{"compound": "rutile tin(IV) oxide", "method": "HSE06", "high-frequency dielectric constant": 3.91, "RI": 1.98, "birefringence δ": 0.093, "below-gap reflectance": 0.108, "high-frequency polarizability α∞ [Å³ per formula unit]": 4.26, "measured": "electronic permittivity = 4.05 (average over crystal directions), refractive index = 2.1, size of the birefringence = 0.098 (cassiterite, at 589 nm)"}
{"compound": "tellurium(IV) oxide", "space_group": "C2/c", "system": "F substituting for O (F_O)", "method": "DD-RSH-CAM", "remark": "further charges may be stable", "(-/+) CTL above the VBM [eV]": 3.38, "(-/+) CTL below the CBM [eV]": 1.30}
{"compound": "BaSrMgSbAs", "space_group": "Cmc21", "method": "r2SCAN+rVV10", "main component Vzz of the EFG tensor at Sb [×10²¹ V/m²]": -13.6, "Sb quadrupolar asymmetry parameter ηQ": 0.97, "absolute value of the nuclear quadrupole coupling constant of antimony [MHz]": 179, "highest Sb NQR frequency [MHz]": 47.5, "main component Vzz of the EFG tensor at As [×10²¹ V/m²]": -6.35, "As quadrupolar asymmetry parameter ηQ": 0.67}
{"compound": "WFeB", "space_group": "Pnma", "system": "dilute Al solute", "method": "r²SCAN", "remark": "it replaces Fe; with a chemical potential of 0.0 eV for the replaced atom", "enthalpy of solution from the pure element [eV]": 0.39}
{"compound": "LaTbS3", "space_group": "Pnma", "method": "HSE06", "remark": "4f levels left out", "calculated energy gap [eV]": 1.6}
{"compound": "Tl4Al2SiTe2S5", "space_group": "P-1", "method": "HSE06", "calculated Eg (direct) [eV]": 1.28, "calculated SOC-corrected band gap [eV]": 1.03}
{"compound": "BaInAlTe4", "space_group": "P4/nbm", "method": "r2SCAN+rVV10", "mh (∥ ab) [m0]": 0.83, "hole effective mass along the c axis [m0]": 1.1}
{"compound": "HfMnCoSn", "space_group": "F-43m", "method": "HISS", "min. optical phonon freq. at Γ (imag. as negative) [cm-1]": 182.4}